- V3TiC2P2 (#156): r2SCAN calculated band gap Eg 0.00 eV
- K6I3Br2Cl (C2/m): r²SCAN+rVV10 calculated band gap Eg 4.39 eV
- Mg2SnSiAs4 (I-4): HSE06 calculated band gap Eg 1.87 eV
- Au3Pd3V2 (#69): OFR2 calculated band gap Eg 0.00 eV
- WLa2O6 (#14): HSE06 calculated band gap Eg 4.60 eV
- CoBPO6H2 (#152): HSE06 calculated band gap Eg 5.07 eV
- NbBaF6 (#166): r2SCAN calculated band gap Eg 0.74 eV
- Cr4GeSe8 (#216): HSE06 calculated band gap Eg 0.00 eV
- Sn2GeSiN4 (I-4), on the lattice of Zn2GeSiN4: PBEsol calculated band gap Eg 0.00 eV
- HfZrTiS6 (P3m1), -1.5% uniaxial strain along [11-20]: HISS calculated band gap Eg 1.49 eV
- LuLaO3 (#62): r²SCANh calculated band gap Eg 5.92 eV; vs measured: optical gap = 5.6 eV (at an unstated temperature, on a single crystal)
- CoFeCuSrF8 (#35): TM calculated band gap Eg 0.00 eV
- Si9C7 (#156), at 4 GPa: GFN1-xTB (tight binding) calculated band gap Eg 0.00 eV
- Ca3Mg2Fe(CO3)6 (P-1): HSE06 calculated band gap Eg 4.12 eV
- Mn4Ti6ZrHf (#139), at 15 GPa: HSE06 calculated band gap Eg 0.00 eV
- B2O3-II: DD-RSH-CAM calculated band gap Eg 12.96 eV; vs measured: B2O3 (phase not stated): band gap = 9.0 eV
- half-Heusler PtTiGe: HSEsol calculated band gap Eg 1.66 eV
- AuNp2Sb4 (#115): r²SCAN+rVV10 calculated band gap Eg 0.00 eV
- InCu3Sb2 (#63): r2SCAN calculated band gap Eg 0.00 eV
- Ta2Rb3AsS11 (#9): B3LYP calculated band gap Eg 3.24 eV; vs measured: optical gap = 2.21 eV (powder, electronic absorption spectroscopy)
- PbSrSe2 (#123): HSE06 calculated band gap Eg 1.34 eV
- ScBi2TiO6 (#146): PBEsol calculated band gap Eg 0.00 eV
- AlPdCr4S8 (#216), ↑↑↓↓ spin order: HSE06 calculated band gap Eg 0.00 eV
- Sn2CdPbTe4(010) surface (#12), 8.8 Å slab: r²SCAN+rVV10 calculated band gap Eg 0.52 eV